Simulation summary

Ta₃Nb₃O₁₀F₈ [Cm]
functional: r²SCAN, from the Fermi surface
mean plasma frequency: 2.63 eV

TaC (tantalum carbide) [P6₃/mmc]
functional: PBEsol, from the Fermi surface
mean plasma frequency: 3.19 eV
measured: TaC (Fm-3m): plasma energy 7.9 eV (fit to optical phase data)

Ge4S5 [Immm]
functional: r²SCAN+rVV10, from the Fermi surface
mean plasma frequency: 3.74 eV

Hf₂AlN MAX phase
functional: r²SCAN, from the Fermi surface
mean plasma frequency: 4.33 eV

CoAl₅ [I4/mcm]
functional: r²SCAN, from the Fermi surface
mean plasma frequency: 2.64 eV

In2MoS2 [P63/mmc]
functional: r²SCAN, from the Fermi surface
mean plasma frequency: 6.60 eV

NiAl₄ [Imma]
functional: r²SCAN, from the Fermi surface
mean plasma frequency: 3.75 eV

Mg₂Cu₃Ge [P6₃/mmc]
functional: r²SCAN, from the Fermi surface
mean plasma frequency: 5.22 eV